Formula & Space group & System & Method & Pourbaix decomposition energy at pH 7 and 1.23 V [eV atom⁻¹] & Fraction of non-O, non-H atoms dissolved or released as gas at pH 7 and 1.23 V [%] & PBR based on oxygen-containing solid products (pH 7, 1.23 V) \\
\hline
KCaO6(O2) & Iba2, #45 & pH: 7 & a Pourbaix diagram (r2SCAN, with tabulated energies of ions and oxides) & 0.48 & 100 & 0.0 \\